DFT results

Within r2SCAN+rVV10, CaBeSn₂As₄ [No. 82] is found to have a κph,a (300 K, r2SCAN BTE) of 2.21 W/mK, a component of the lattice thermal conductivity tensor along b at 300 K (DFT-r2SCAN, BTE) of 2.21 W/mK, a c-axis phonon thermal conductivity κph at T = 300 K (Boltzmann transport equation, r²SCAN meta-GGA) of 1.66 W/mK, a phonon mean-free-path at a normalised accumulated thermal conductivity of 0.5 at 300 K (Peierls–Boltzmann equation, r²SCAN) of 11.6 nm, an isotope-pure κph at T = 300 K, averaged over directions (BTE, r2SCAN) of 2.04 W/mK and a four-phonon scattering rate of heat-carrying phonons normalized to their total rate at 300 K (Boltzmann equation, r2SCAN functional) of 11.1 %.

Conduction electrons in Na₂HgO₂ [No. 139] was studied in HSE06 with spin–orbit coupling, where its absolute Seebeck coefficient S(T = 600 K) at doping level N = 1e+18 cm⁻³ equals -668 μV K⁻¹, its absolute Seebeck coefficient S(T = 600 K) at doping level N = 1e+19 cm⁻³ equals -470 μV K⁻¹, its absolute Seebeck coefficient S(T = 600 K) at doping level N = 1e+20 cm⁻³ equals -272 μV K⁻¹ and its absolute Seebeck coefficient S(T = 600 K) at doping level N = 1e+21 cm⁻³ equals -84 μV K⁻¹.

C₁₆H₁₄IN₃O₂ [No. 1] was studied in r2SCAN+rVV10, where its linear pressure coefficient of Eg equals -142 meV/GPa, its calculated derivative of the band gap with respect to ln V equals 1.71 eV, its calculated hydrostatic deformation potential of the lowest direct gap (dE/d ln V) equals 1.89 eV and its bulk modulus (K) equals 12.0 GPa.

Within DFT (r2SCAN), a (11-20)-oriented MgZn₄O₅ surface [No. 156] (MgZn₄O₅-terminated, with MgZn₄O₅ beneath) is found to have a vertical relaxation of surface magnesium (negative towards the centre of the slab) of -0.06 Å, a vertical relaxation of surface zinc (negative towards the centre of the slab) of -0.25 Å and a vertical relaxation of surface oxygen (negative towards the centre of the slab) of 0.00 Å.

Within DFT (r2SCAN), Y₃SnGe₃ [No. 63] is found to have a ΔEf of -0.88 eV per atom.

Within DFT (r2SCAN), NbMoSi [No. 189] is found to have a B0 of 230 GPa.

Within DFT (r2SCAN), AuO [No. 14] is found to have a B0 of 90 GPa.

Within DFT (r2SCAN), Y₃Al₄Si₂ [No. 189] (remark: metallic, and in good metals electrons carry most of the heat) is found to have a K/μ of 1.59, a P-wave velocity VP of 6.34 km s⁻¹, a shear sound velocity of 3.71 km s⁻¹, a Debye velocity of 4.11 km s⁻¹, a Debye temperature of 452 K and a minimum lattice contribution to the thermal conductivity of 1.0 W/mK.

Within r2SCAN+D3(BJ), Pt₅Se₆Te₄ [No. 156] (at p = 1 GPa) (remark: without LO-TO splitting) is found to have a highest-frequency Γ mode without LO–TO splitting of 209 cm⁻¹.

C₁₂S₂Cl₁₀ [No. 15] was studied in r2SCAN+rVV10, where its ΔEf equals -0.06 eV per atom.

Tl3Nb2Se4 [R3m] was studied in r2SCAN+rVV10, where its ΔEf equals -0.75 eV per atom.

Within DFT (r2SCAN), BaZnTe2O7 [Ama2] is found to have an electronic part of the relative permittivity (εel) of 3.98, an ε_ionic of 10.5, an optical index n of 1.99, a birefringence magnitude of 0.222, a normal-incidence reflectance below the band gap of 0.110 and an electronic dipole polarizability of 18.6 Å³ per formula unit.

Within DFT (r2SCAN), RuCu₂Zn₈ [No. 12] is found to have a plasma frequency of 4.89 eV, an rms band velocity at the Fermi level of 6.85 ×10⁵ m/s, a ρλ of 15.0 ×10⁻¹⁶ Ω m², a minimum plasma frequency of 4.04 eV, a max. plasma freq. of 5.44 eV and a best-axis ρλ of 12.2 ×10⁻¹⁶ Ω m².

MgNiIrAl [F-43m] was studied in DFT (r2SCAN), where its Ni 3d projected DOS at the Fermi level (states/eV per Ni atom) equals 0.57, its Ir 5d projected DOS at the Fermi level (states/eV per Ir atom) equals 0.39 and its Al 3p projected DOS at the Fermi level (states/eV per Al atom) equals 0.25.

Within DFT (r2SCAN), Sr₁₃Mg₂ [No. 2] is found to have a logarithmic derivative of the magnetic moment with respect to volume of 0.02 and a bulk modulus (K) of 13.0 GPa.

YbVO4 [I41/amd] was studied in PBE+U, where its V/N equals 13.4 Å3/atom. Measurements on YbVO4 (I41/amd) find a volume of 12.87 Å³/atom (diffraction).

The point defect Cl_S in 15R-zinc monosulfide (3a site (0, 0, 0.58), most favorable growth conditions for the defect) was studied in r2SCAN with HSE06 band edges, where its E_form (EF at midgap) equals 0.32 eV.

Within r2SCAN+rVV10, La2GeS5 [P21/c] is found to have a K/μ of 2.51, a P-wave velocity VP of 4.72 km s⁻¹, a shear sound velocity of 2.41 km s⁻¹, a Debye velocity of 2.70 km s⁻¹, a Debye temperature of 273 K and a minimum lattice contribution to the thermal conductivity of 0.61 W/mK.

Eu2TcH6 [Fm-3m] was studied in DFT (r2SCAN), where its μ_Eu equals 6.52 μB and its μ_Tc equals -0.21 μB.

Within DFT (r2SCAN), BaCuInS3 [Cmcm] is found to have a Cu quadrupolar coupling magnitude of 10.1 MHz, a highest NQR transition frequency for Cu of 5.30 MHz, an electric field gradient Vzz at In of 3.48 ×10²¹ V/m², a quadrupole asymmetry parameter for indium of 0.83, an In quadrupolar coupling magnitude of 65.0 MHz and a highest NQR transition frequency for In of 10.2 MHz.

Within r2SCAN+SOC, Nb substituting for Zr in HfZr2TiSi8 [Amm2] (1 in 8) is found to have an electronic density of states near the Fermi level (within about 0.4 eV) of 0.283 states/eV per atom.

α-elemental bismuth ((10-10) plane strained biaxially by +1%) was studied in DFT (PBEsol), where its V/N equals 34.7 Å3/atom. In the lab, unstrained Bi (R-3m) shows a volume of 35.39 Å³/atom (diffraction).

Within DFT (r2SCAN), Y₂Co₁₅Ni₂ [No. 166] is found to have a total magnetic moment per atom of 1.39 μB/atom.

Within r2SCAN+rVV10, orthorhombic SrRuO₃(101)/rhombohedral Ba₂NF(10-14) is found to have a smallest cross-interface atomic separation of 1.89 Å and an interface dipole Δ of 2.95 eV.

ScPaSe4 [C2/m] was studied in r2SCAN+rVV10, where its electric field gradient Vzz at Sc equals 0.73 ×10²¹ V/m², its quadrupole asymmetry parameter for scandium equals 0.04, its Sc quadrupolar coupling magnitude equals 3.90 MHz, its highest NQR transition frequency for Sc equals 0.835 MHz, its electric field gradient Vzz at Pa equals 16.7 ×10²¹ V/m² and its quadrupole asymmetry parameter for protactinium equals 0.46.

Within DFT (r2SCAN), LaRh₅P₂ [No. 71] is found to have a real part of the relative permittivity at 633 nm of -0.02 and an absorptive part ε2 of the complex permittivity for 633 nm light of 24.

CdPSe₂S [No. 12] was studied in r2SCAN+rVV10, where its energy above the convex hull equals 1 meV/atom, its atomisation energy per atom equals 3.13 eV per atom and its density equals 4.61 g/cm^3.

Within DFT (r2SCAN), a (001)-oriented Ba₃LaPt₂O₉ surface [No. 15] (La-terminated, with O beneath) is found to have an E_vac − EF of 2.29 eV.

Y₅As₄S [No. 87] was studied in DFT (r2SCAN), where its ħω_p (intraband, unscreened) equals 3.52 eV, its lowest plasmon energy ħω_pl equals 1.11 eV, its width of the transparent region above the plasmon frequency equals 0.45 eV, its solar energy absorption of an opaque layer equals 64 %, its daylight transmittance of a 10 nm film equals 46 % and its hyperbolic window width equals 0.00 eV.

Within DFT (r2SCAN), Li2OsO5 [Cc] is found to have a DOS effective mass md* of the conduction band of 12 m_0, an electron effective density of states (Nc) at 300 K of 1e+21 cm^-3, an energy offset of the second conduction band from the first of 0.00 eV, a mh of 6.9 m_0, a valence-band density-of-states effective mass of 8.8 m_0 and a hole effective density of states (Nv) at 300 K of 6.5e+20 cm^-3.

The point defect Caᵢ in Ca₄NiO₆ [No. 167] was studied in r2SCAN with HSE06 band edges (remark: further charges may be stable), where its unpaired electron count at charge +2 equals 0.00 and its unpaired electron count at charge +1 equals 1.

Within MS2, MAX-phase Ti₂GaN is found to have a B0 of 174 GPa. Experiment gives it a bulk modulus of 189 GPa (hexagonal, fit to compression data up to about 50 GPa).